Simulation summary

| Crystal | Symmetry | Case | Theory | Theoretical band gap [eV] | experiment |
|---|---|---|---|---|---|
| CaPt2B | P6_222 | - | r2SCAN | 0.00 | - |
| rutile SnO2 | P42/mnm | +1.5% biaxial strain in the (001) plane, other dimensions held | LDA | 0.33 | unstrained SnO2 (P42/mnm): band gap 3.6 eV (300 K, optical) |
| BaMgS2 | P2_12_12_1 | - | HSE06 | 4.24 | - |
| MnCuP | F-43m | - | r2SCAN+rVV10 | 0.50 | - |
| α-stannous oxide | - | - | HSE06 with spin-orbit coupling | 0.49 | band gap 0.7 eV |
| K2PdBr4 | P4/mmm | +2% uniaxial strain along [001] | PBEsol0 | 3.19 | unstrained K2PdBr4 (P4/mmm): optical gap 1.82 eV (single crystal, 8 K, optical absorption) |
| CsLiPb2Te3 | R3m | - | r2SCAN+rVV10 | 1.72 | - |
| Fe3CoS2Se2 | Pm | -3% uniaxial strain along [100] | LDA | 0.00 | - |
| rhombohedral aluminium carbide | - | at 20 GPa | r2SCAN | 1.65 | Al4C3 (R-3m) at ambient pressure: band gap 2.3 eV (single crystal, optical absorption) |
| CsLiCd3Te4 | R3m | - | HSE06 | 1.71 | - |
| CdClF | R-3m | - | HSE06 | 4.50 | - |
| B3 aluminum arsenide | - | -2.4% biaxial strain in the (110) plane, other dimensions held | GW (G0W0 from PBE) | 1.81 | unstrained AlAs (F-43m): band gap 2.16 eV (approximate) |